{"formula": "Fe₂CoPt₂Ni₃", "sg": "Pmmm, orthorhombic", "case": "external pressure of 8 GPa", "xc": "r²SCAN", "cell volume per atom [Å³/atom]": 11.9}
{"formula": "Y₂ZrS₅", "sg": "Pnma, orthorhombic", "xc": "r²SCAN", "cell volume per atom [Å³/atom]": 20.4}
{"formula": "HfZrSe₂Te₂", "sg": "Cm, monoclinic", "case": "under biaxial strain of +1.5% in the (100) plane", "xc": "HSE06+D3(BJ)", "cell volume per atom [Å³/atom]": 26.5}
{"formula": "TaNb5InSb", "sg": "Pmm2", "xc": "r²SCAN", "cell volume per atom [Å³/atom]": 18.6}
{"formula": "GaAl₃Sb₄", "sg": "P4̄3m, cubic", "xc": "r2SCAN+rVV10", "cell volume per atom [Å³/atom]": 29.0}
{"formula": "Ru2CoAl4", "sg": "R-3m", "xc": "r²SCAN", "cell volume per atom [Å³/atom]": 14.1}
{"formula": "SrFeO₂Br", "sg": "C2/m, monoclinic", "xc": "r2SCAN+U", "cell volume per atom [Å³/atom]": 19.1}
{"formula": "Se", "sg": "P4₂/mnm, tetragonal", "observed": "Se (P21/c): volume = 30.13 Å³/atom (diffraction)", "xc": "rVV10", "cell volume per atom [Å³/atom]": 28.5}
{"formula": "Li₆AtBr₅", "sg": "C2/m, monoclinic", "xc": "r²SCAN", "cell volume per atom [Å³/atom]": 22.3}
{"formula": "B2 ScRu", "sg": "Pm3̄m, cubic", "observed": "volume = 16.43 Å³/atom (diffraction)", "xc": "PBEsol", "cell volume per atom [Å³/atom]": 15.9}
{"formula": "ZnAl₄P₄S", "sg": "R3m, rhombohedral", "xc": "vdW-DF2", "cell volume per atom [Å³/atom]": 21.6}
{"formula": "Ag₃Cd₂AsO₆", "sg": "C2/m, monoclinic", "xc": "HSE06", "cell volume per atom [Å³/atom]": 14.1}